Calculations on orthorhombic LaIn in Cmcm, orthorhombic with DFT-r2SCAN yield an absorptive part of the interband relative permittivity at 0.5 eV of 28, an absorptive part of the interband relative permittivity at 0.75 eV of 33, an absorptive part of the interband relative permittivity at 1 eV of 26, an absorptive part of the interband relative permittivity at 1.25 eV of 19, an absorptive part of the interband relative permittivity at 1.5 eV of 21 and an absorptive part of the interband relative permittivity at 2 eV of 20. Calculations on monoclinic CuSn2As3 in Cc, monoclinic (600 K) with r²SCAN+rVV10 yield a cutoff frequency for 50% of the phonon heat transport in 100 nm grains of 48 cm-1 and a cutoff frequency for 90% of the phonon heat transport in 100 nm grains of 102 cm-1. With DFT-r2SCAN, we obtain for amorphous Ni66Si34 (remark: a learned potential made the glass) a resistivity ρ at 300 K (Kubo-Greenwood) of 150 μΩ cm. Calculations on monoclinic KEu4S5 in C2/m, monoclinic with r²SCAN+rVV10 yield a mean atomic volume of 26 A^3/atom. With r²SCAN with HSE06 band edges, we obtain for vanadium at the Zn position in monoclinic Ag2ZnIn2S5 in Cm, monoclinic (remark: further charges may be stable) a (+/0) thermodynamic transition level above the valence band edge of 1.11 eV and a (+/0) thermodynamic transition level below the conduction band edge of 0.13 eV. Calculations on orthorhombic V3WCN2 in Imm2, orthorhombic (-2.4% isotropic strain within the (010) plane) with PBEsol+DMFT yield a calculated band gap of 0.0 eV. With r²SCAN+rVV10, we obtain for P-4m2 HgCdTe2(100) [zincblende (110)] on P-4m2 InGaP2(100) [zincblende (110)], fit 2 a work of separation W_sep of 0.595 J/m2, a minimum distance across the interface d_min of 2.40 Å and an interfacial dipole shift of 0.220 eV. With r²SCAN+rVV10 shifted to the HSE06 gap, we obtain for monoclinic PrYNBr3 in C2/m, monoclinic (remark: 4f levels left out) an E_onset (direct absorption, α = 1/μm) of 3.44 eV, a calculated energy difference ΔE (absorption onset minus band gap) of 0.65 eV, an E_onset (direct absorption, α = 10/μm) of 4.11 eV, a direct optical absorption coefficient α at λ = 589 nm of 0.00 per μm and a η_max of an ideal 0.5 μm thick solar cell (direct transitions only) of 1.1 %. With PBEsol + spin-orbit coupling, we obtain for Au2InGa2 in P63/mmc a root-mean-square Fermi velocity of 0.89 ×10⁶ m/s, a logarithmic average phonon frequency ω_log of 9.2 meV, an Allen–Dynes root-mean-square phonon frequency ω2 of 12 meV, a product λ⟨ω²⟩ of electron-phonon coupling strength and mean-square phonon energy of 72 meV², a λ-weighted median phonon energy of 8.3 meV and a ħω_max of 23 meV. With DFT-r2SCAN, we obtain for Sc4GaGeN in Cmcm (remark: metallic, and in good metals electrons carry most of the heat) a bulk/shear modulus ratio of 1.50, a vl of 6.61 km s⁻¹, a transverse acoustic velocity of 3.92 km s⁻¹, an average speed of sound of 4.34 km s⁻¹, a Debye characteristic temperature of 489 K and a lower limit of lattice thermal conductivity of 1.2 W/(m·K). Calculations on orthorhombic bismuth triborate (BiB3O6) in C222_1, orthorhombic with DFT-HSE06 yield a mean atomic volume of 12 A^3/atom. In the lab, BiB3O6 (C2) shows a volume of 11.13 Å³/atom (diffraction). Calculations on rhombohedral Sc2NiRu3 in R-3m, rhombohedral with DFT-r2SCAN yield an elastic modulus c11 of 304 GPa, an elastic modulus c12 of 194 GPa, an elastic modulus c13 of 112 GPa, an elastic modulus c33 of 301 GPa, an elastic modulus c44 of 64.3 GPa and an elastic modulus c14 of 13.8 GPa.